Tl4AgSn3Br12 (Im-3m, #229)
functional: r²SCAN+rVV10
hull distance: 110 meV atom⁻¹
E_coh: 2.79 eV per atom
DOS(E_F): 0.18 per eV per atom
γ_bare: 8.2 mJ/(mol K²)
density ρ: 5.38 g cm⁻³
formation energy with SOC: -0.702 eV per atom

amorphous Al35Hf35Zr30 oxide
functional: r²SCAN+rVV10
remark: a learned potential made the glass
vibrational contribution to the entropy at 300 K: 2.10 k_B per atom
zero-point vibrational energy (ZPVE): 75.1 meV atom⁻¹

CaFe2As2 (Ca122) (I4/mmm, #139)
functional: r2SCAN
constant-volume heat capacity at 50 K: 37.0 J/(mol K)
constant-volume heat capacity at 100 K: 79.0 J/(mol K)
constant-volume heat capacity at 200 K: 109.0 J/(mol K)
constant-volume heat capacity at 298 K: 117.5 J/(mol K)
constant-volume heat capacity at 600 K: 123.0 J/(mol K)
constant-volume heat capacity at 1000 K: 124.0 J/(mol K)

VCo2B4 (Immm)
functional: PBEsol+DMFT
electronic specific heat coefficient: 7.196 mJ/(mol K²)

CaBi6O4(PO4)4 (P-1)
functional: r2SCAN
vibrational entropy S_vib at T = 50 K: 78 J/(mol K)
vibrational entropy S_vib at T = 100 K: 220 J/(mol K)
vibrational entropy S_vib at T = 200 K: 474 J/(mol K)
vibrational entropy S_vib at T = 298 K: 676 J/(mol K)
vibrational entropy S_vib at T = 600 K: 1119 J/(mol K)
vibrational entropy S_vib at T = 1000 K: 1485 J/(mol K)

scheelite-type lead molybdate (PbMoO4)
functional: PBEsol
directionally averaged linear coefficient of thermal expansion (CTE) at 300 K: 15.78 10⁻⁶/K
Gruneisen gamma at 300 K: 1.576
Cp (300 K): 120.72 J/(mol K)
entropy at 298.15 K: 159.54 J/(mol K)
experimental value: linear thermal expansion coefficient = 18.7 10⁻⁶/K (powder, 298 to 1173 K, high-temperature X-ray diffraction), Grüneisen parameter = 1.362 (298 K, Hill average from single-crystal elastic constants, ultrasonic pulse), heat capacity = 119.7 J/(mol K) (298.15 K, evaluated compilation), standard entropy = 166.1 J/(mol K) (wulfenite, 298.15 K)

Pd14InBi (P4/mmm, #123)
functional: r2SCAN
hull distance: 18 meV atom⁻¹
E_coh: 4.07 eV per atom
DOS(E_F): 0.97 per eV per atom
γ_bare: 36.8 mJ/(mol K²)
density ρ: 11.98 g cm⁻³
formation energy with SOC: -0.172 eV per atom

AlVO4 (C2/m)
functional: r2SCAN
constant-volume heat capacity at 50 K: 6.0 J/(mol K)
constant-volume heat capacity at 100 K: 29.4 J/(mol K)
constant-volume heat capacity at 200 K: 74.4 J/(mol K)
constant-volume heat capacity at 298 K: 101.4 J/(mol K)
constant-volume heat capacity at 600 K: 133.2 J/(mol K)
constant-volume heat capacity at 1000 K: 143.4 J/(mol K)

Sr2PdPt3Bi4 (P-4m2)
functional: r²SCAN+rVV10
hull distance: 29 meV atom⁻¹
E_coh: 4.30 eV per atom
DOS(E_F): 0.49 per eV per atom
γ_bare: 11.6 mJ/(mol K²)
density ρ: 11.2 g cm⁻³
formation energy with SOC: -0.532 eV per atom

LaRuSn (Pnma, #62)
functional: r2SCAN
hull distance: 62 meV atom⁻¹
E_coh: 5.06 eV per atom
DOS(E_F): 0.66 per eV per atom
γ_bare: 4.68 mJ/(mol K²)
density ρ: 8.56 g cm⁻³
formation energy with SOC: -0.563 eV per atom

Laves phase RbBi2
functional: r²SCAN+rVV10
constant-volume heat capacity at 50 K: 57.6 J/(mol K)
constant-volume heat capacity at 100 K: 69.9 J/(mol K)
constant-volume heat capacity at 200 K: 73.5 J/(mol K)
constant-volume heat capacity at 298 K: 74.1 J/(mol K)
constant-volume heat capacity at 600 K: 74.7 J/(mol K)
constant-volume heat capacity at 1000 K: 74.7 J/(mol K)

V2RhPd8 (C2/m, #12)
functional: r2SCAN
hull distance: 81 meV atom⁻¹
E_coh: 4.50 eV per atom
DOS(E_F): 0.77 per eV per atom
γ_bare: 19.9 mJ/(mol K²)
density ρ: 10.95 g cm⁻³